| compound | space group | system | functional | remark | result | experimental value |
|---|---|---|---|---|---|---|
| orthorhombic Ga₂Ba | No. 74 | - | r²SCAN | - | 450 nm reflectance 61 %; 550 nm reflectance 59 %; 633 nm reflectance 58 %; 650 nm reflectance 57 % | - |
| monoclinic BiZnSr₂P | No. 11 | O at the P position | r²SCAN+rVV10 with HSE06 band edges | - | N_unpaired (q = +1) 0.00; N_unpaired (q = 0) 1; N_unpaired (q = -1) 0.00 | - |
| 4H-SiC | P63mc | S substituting for C (site 1 of 2), 1 in 16 | r²SCAN | - | calculated largest spacing between adjacent energy levels near the Fermi level 0.485 eV; calculated energy separation between the highest filled and lowest empty states 0.485 eV | undoped SiC (4H, P63mc): band gap = 3.26 eV (below 5 K) |
| Sc2AsTe | R-3m | - | r²SCAN, from the Fermi surface | - | mean free-carrier plasma frequency ωpl 3.72 eV | - |
| tetragonal ZnRh₂ | No. 139 | - | PET-OMAD-S (machine-learned potential) | - | arithmetic mean of the Voigt and Reuss shear moduli 107.8 GPa; Hill Young's modulus EH 275.3 GPa; single-crystal elastic constant C11 406.0 GPa; single-crystal elastic constant C12 95.48 GPa; single-crystal elastic constant C13 148.1 GPa; single-crystal elastic constant C33 269.6 GPa | - |
| tetragonal Ga₄AuPd₃Ca₂ | No. 115 | - | r²SCAN | - | Pd–Ga nearest-neighbor distance 2.46 Å; Au–Ga nearest-neighbor distance 2.55 Å; Ca–Ga nearest-neighbor distance 3.29 Å | - |
| tetragonal UTl₄Te₅ | No. 87 | - | r²SCAN+rVV10 | - | worst-axis resistivity scaling figure of merit ρ0 × λ 363 ×10⁻¹⁶ Ω m²; spin polarisation of the current -5 % | - |
| monoclinic MnAl₂Sb₂P₆O₂₄ | No. 14 | - | HSE06 | - | magnitude of the largest Mn magnetic moment within atomic spheres 4.34 Bohr magnetons | - |
| orthorhombic lanthanum yttriate (LaYO₃) | No. 73 | O(1s) photoemission peak | HSE06 | - | core-electron binding energy (CEBE) measured from the VB top 525.94 eV | - |
| monoclinic FeRbSe₂ | No. 15 | - | r²SCAN+rVV10 | - | me* 4.60 m_0 | - |
| In | I4/mmm | +1% uniaxial strain along [001] | r²SCAN | - | cell volume per atom 26 Å³ per atom | unstrained In (I4/mmm): volume = 25.49 Å³/atom (diffraction) |
| orthorhombic tellurium(IV) oxide (TeO₂) | No. 46 | - | r²SCAN | - | largest ωLO among the polar modes 816 cm-1 | - |
| hexagonal W₂Zr | No. 194 | - | SevenNet-0 (machine-learned potential) | - | arithmetic mean of the Voigt and Reuss shear moduli 42.33 GPa; Hill Young's modulus EH 119.1 GPa; single-crystal elastic constant C11 268.4 GPa; single-crystal elastic constant C12 180.7 GPa; single-crystal elastic constant C13 180.8 GPa; single-crystal elastic constant C33 290.7 GPa | - |
| TaCoAu | Cmcm | - | r²SCAN | With all its spins parallel, the crystal lies 28 meV per spin above this order in r2SCAN, which is far more than in the model. So its spins don't follow the model, and none of these values can be relied on | average spin moment per Co atom including induced moments 0.91 Bohr magnetons | - |
| orthorhombic BeBrCl | No. 46 | - | r²SCAN with spin–orbit coupling | - | valence-band spin splitting Δv 11 meV; k-linear spin-splitting coefficient of the valence band 0.09 eV Å; spin splitting ΔCB 0.00 meV | - |
| tetragonal Al₇Ba₂Ge | No. 115 | - | PBEsol | - | lowest q = 0 optical phonon frequency ν_opt (minus sign if imaginary) 51.64 cm-1; ρab (phonon-limited, 300 K) 17.39 micro-ohm cm; phonon-limited resistivity along the c axis at 300 K 162.2 micro-ohm cm; electron-phonon coupling parameter 0.374; mean free path le of conduction electrons at 300 K 9.447 nm | - |
| trigonal LaGeSbO₆ | No. 149 | - | r²SCAN | - | avg. Bader vol. (La) 19.2 Å³; avg. Bader vol. (Ge) 6.1 Å³; avg. Bader vol. (Sb) 8.9 Å³; avg. Bader vol. (O) 14.2 Å³ | - |
| cubic barium difluoride | No. 225 | - | B3LYP | of the electrons alone, at long wavelengths | refractive index (RI) 1.47; Δn 0.000 | refractive index = 1.458 (at 4000 nm) |
| rhombohedral AlZr₂C | No. 160 | - | HSE03 | - | density of electronic states g(E) within roughly 0.4 eV on either side of the Fermi level 0.326 states/eV per atom | - |
| monoclinic PZT 75/25 (Pb₄Zr₃TiO₁₂) | No. 8 | (010) surface, top layer a half layer of Pb₂Zr₂O₂, then O, from the bulk band edges | HSE06 | - | surface ionization energy 5.5 eV | - |
| orthorhombic SnHgCu₂S₄ | No. 42 | - | PBEsol | - | cell volume per atom 21 Å³ per atom | - |
| monoclinic Li₂Se₂SbPS₂ | No. 6 | - | PBEsol | - | cell volume per atom 21 Å³ per atom | - |
| monoclinic FeCrZr | No. 12 | - | r²SCAN | - | zirconium electric field gradient (Vzz) -1.09 ×10²¹ V/m²; zirconium electric field gradient (EFG) asymmetry parameter 0.41; magnitude of the Zr quadrupole coupling constant 4.62 MHz; highest-frequency Zr NQR line 1.35 MHz; iron electric field gradient (Vzz) -3.90 ×10²¹ V/m²; iron electric field gradient (EFG) asymmetry parameter 0.73 | - |
| trigonal TaRuBaO₆ | No. 149 | - | r²SCAN | - | Ru-projected spin moment magnitude from a calculation with spin-orbit coupling 1.61 Bohr magnetons | - |
| trigonal CrPdLaO₆ | No. 163 | - | r²SCAN | - | lanthanum electric field gradient (Vzz) -5.65 ×10²¹ V/m²; lanthanum electric field gradient (EFG) asymmetry parameter 0.00; magnitude of the La quadrupole coupling constant 28.1 MHz; highest-frequency La NQR line 6.03 MHz; chromium electric field gradient (Vzz) -7.84 ×10²¹ V/m²; chromium electric field gradient (EFG) asymmetry parameter 0.00 | - |
| orthorhombic La₄C₅ | No. 55 | - | r²SCAN | - | 450 nm reflectance 28 %; 550 nm reflectance 34 %; 633 nm reflectance 34 %; 650 nm reflectance 34 % | - |
| ScRuCuIn | Pmmm | - | r²SCAN | - | avg. Bader vol. (Sc) 10.3 Å³; avg. Bader vol. (Ru) 21.1 Å³; avg. Bader vol. (Cu) 16.0 Å³; avg. Bader vol. (In) 17.7 Å³ | - |
| rhombohedral PaBa₃O₆ | No. 148 | - | r²SCAN | - | per-atom electron population of the occupied O(2p) states 5.0; band center ε_2p − EF of occupied O states -1.45 eV | - |
| rhombohedral HgCaCl₂ | No. 166 | - | r²SCAN+rVV10 | - | per-atom electron population of the occupied Hg(5d) states 10; mean energy of the filled mercury 5d states measured from the valence band edge -4.28 eV; per-atom electron population of the occupied Cl(3p) states 5.7; mean energy of the filled chlorine 3p states measured from the valence band edge -3.58 eV | - |
| B4 zinc(II) oxide | - | Si at the Zn position next to H at an interstitial site | HSE06 | - | total magnetisation (charge state +3) 0 Bohr magnetons; total magnetisation (charge state +1) 0 Bohr magnetons | - |
| monoclinic SrFe₂(PO₄)₂·2H₂O | No. 12 | - | r²SCAN+U | - | E_above_hull 19 meV per atom; density 3.72 g/cm^3 | - |
| monoclinic InCd₂CuS₄ | No. 8 | - | PBEsol | - | cell volume per atom 23 Å³ per atom | - |